Calculated properties

[PET-OMAD-S (machine-learned potential)] bcc niobium (Nb), at 2 gigapascals: αV/3 (300 K) = 8.293 ×10⁻⁶ K⁻¹, mean Gruneisen parameter ⟨γ⟩ (300 K) = 1.667, Cp(300 K) = 24.26 J/(mol K), third-law entropy at 298.15 K = 36.80 J/(mol K) [expt.: Nb (Im-3m) at ambient pressure: Grüneisen parameter 1.6 (298 K), heat capacity 25 J/(mol K) (293 K), standard entropy 36.27 J/(mol K) (298 K); Nb (bcc, Im-3m) at ambient pressure: linear thermal expansion coefficient 7.1 10⁻⁶/K (291 to 373 K)]
[r²SCAN+rVV10, harmonic, at constant volume] Li2NbSe2Br in No. 194: harmonic heat capacity at 298 K by r2SCAN = 137.4 J/(mol K)
[PBEsol, quasi-harmonic to first order, at constant pressure, with the electrons' part, if any] LuRhPdGe2 in I-4m2: constant-pressure heat capacity at 300 K calculated with PBEsol = 123.5 J/(mol K)
[r²SCAN, harmonic, at constant volume] lithium thiophosphate (Li3PS4) in No. 121: harmonic heat capacity at 298 K by r2SCAN = 165.6 J/(mol K)
[PBEsol] Co3NiSi8 in No. 221: αV/3 (300 K) = 8.149 ×10⁻⁶ K⁻¹, mean Gruneisen parameter ⟨γ⟩ (300 K) = 1.655, Cp(300 K) = 257.4 J/(mol K), third-law entropy at 298.15 K = 240.0 J/(mol K)
[PBEsol] ZrIrSi3 in I4mm: lowest zone-centre optic mode frequency (negative when imaginary) = 84.50 cm⁻¹, αV/3 (300 K) = 13.48 ×10⁻⁶ K⁻¹, mean Gruneisen parameter ⟨γ⟩ (300 K) = 2.775, Cp(300 K) = 115.10 J/(mol K), third-law entropy at 298.15 K = 156.15 J/(mol K)
[PBEsol] ordered KI0.25Cl0.75 in No. 221: mean clamped-ion dielectric constant = 2.510, αV/3 (300 K) = 46.99 ×10⁻⁶ K⁻¹, mean Gruneisen parameter ⟨γ⟩ (300 K) = 1.888, Cp(300 K) = 52.82 J/(mol K), third-law entropy at 298.15 K = 94.04 J/(mol K), static refractive index n(0) averaged over directions = 1.584
[PET-OMat, harmonic, at constant volume, on a structure that the potential relaxed and DFT didn't] NpOSe in No. 129: harmonic vibrational heat capacity at T = 298 K using a machine-learning force field (MLFF) = 68.4 J/(mol K)
[PBEsol] zinc-blende InAs in F-43m, at 4.5 GPa: mean Gruneisen parameter ⟨γ⟩ (300 K) = 0.159, Cp(300 K) = 47.12 J/(mol K), third-law entropy at 298.15 K = 77.14 J/(mol K) [expt.: InAs (F-43m) at ambient pressure: Grüneisen parameter 0.54 (298 K), standard entropy 75.5 J/(mol K) (298.15 K, adiabatic calorimetry); InAs (cubic, F-43m) at ambient pressure: heat capacity 47.78 J/(mol K)]
[PET-OMAD-S (machine-learned potential)] hexagonal tantalum diboride (TaB2): αV/3 (300 K) = 7.975 ×10⁻⁶ K⁻¹, mean Gruneisen parameter ⟨γ⟩ (300 K) = 2.074, Cp(300 K) = 51.00 J/(mol K), third-law entropy at 298.15 K = 48.72 J/(mol K) [expt.: linear thermal expansion coefficient 8.2 10⁻⁶/K (300 to 1300 K), heat capacity 48.12 J/(mol K) (AlB2 type), standard entropy 44.4 J/(mol K) (298 K)]
[PET-OMAD-S (machine-learned potential)] B2AlN3 in No. 156: third-law entropy at 298.15 K = 37.998 J/(mol K)
[PBEsol] hexagonal zinc selenide (ZnSe): lowest zone-centre optic mode frequency (negative when imaginary) = 53.26 cm⁻¹, αV/3 (300 K) = 7.178 ×10⁻⁶ K⁻¹, α⊥c(300 K) = 7.373 ×10⁻⁶ K⁻¹, c-axis coefficient of thermal expansion (CTE) at 300 K = 6.788 ×10⁻⁶ K⁻¹, mean Gruneisen parameter ⟨γ⟩ (300 K) = 0.798, Cp(300 K) = 47.54 J/(mol K) [expt.: ZnSe (F-43m): linear thermal expansion coefficient 7 10⁻⁶/K (298 K, approximate value), Grüneisen parameter 0.75 (high-temperature value, thermal expansion), heat capacity 49 J/(mol K) (300 K); ZnSe (cubic, F-43m): linear thermal expansion coefficient 7 10⁻⁶/K; ZnSe (zinc blende, F-43m): linear thermal expansion coefficient 7.4 10⁻⁶/K]
[PET-OMAD-S (machine-learned potential)] TaTi3C4 in No. 221: αV/3 (300 K) = 6.964 ×10⁻⁶ K⁻¹, mean Gruneisen parameter ⟨γ⟩ (300 K) = 1.890, Cp(300 K) = 141.84 J/(mol K), third-law entropy at 298.15 K = 115.84 J/(mol K)
[PBEsol] YTlS2 in No. 166: third-law entropy at 298.15 K = 155.04 J/(mol K)
[r²SCAN, harmonic, at constant volume] lithium monoboride (LiB) in No. 194: harmonic heat capacity at 298 K by r2SCAN = 34.8 J/(mol K)
[PET-OMAD, quasi-harmonic to first order, at constant pressure (on a structure that the potential relaxed and DFT didn't)] LiMgGa4 in No. 187: heat capacity at constant pressure at 300 K by a learned potential = 148.8 J/(mol K)